DFT (PBEsol) gives orthorhombic ordered Mg$_{0.5}$Cd$_{0.5}$Se$_{0.25}$Te$_{0.75}$ in Fmm2 (remark: without LO-TO splitting) a top zone-centre optical mode of 271 cm^-1.

vdW-DF-C09 predicts that tetragonal Cd$_2$Na$_3$Cl$_7$ in I4/mmm (remark: without LO-TO splitting) has a top zone-centre optical mode of 301 cm^-1.

r2SCAN meta-GGA predicts that hexagonal Tb$_5$Ge$_3$C in P6$_3$/mcm (remark: has imaginary modes; without LO-TO splitting) has a top zone-centre optical mode of 563 cm^-1.

DFT (PBEsol) gives Mg3CdO2S2 in C2 (remark: without LO-TO splitting) a top zone-centre optical mode of 524 cm^-1.

r2SCAN meta-GGA gives 4H-SiC (remark: without LO-TO splitting) a top zone-centre optical mode of 929 cm^-1. In the lab, SiC (3-layer polytype, F-43m) shows a highest zone-centre phonon of 795 cm⁻¹ (Raman).

r2SCAN+U predicts that monoclinic VTiO$_4$ in P2$_1$/c (remark: has imaginary modes; without LO-TO splitting) has a top zone-centre optical mode of 812 cm^-1.

vdW-DF2 gives monoclinic PSeCl in P2$_1$/m (remark: without LO-TO splitting) a top zone-centre optical mode of 332 cm^-1.

DFT (PBEsol) gives rhombohedral ordered Cd$_{0.25}$Mg$_{0.75}$S$_{0.75}$Se$_{0.25}$ in R3m (remark: without LO-TO splitting) a top zone-centre optical mode of 374 cm^-1.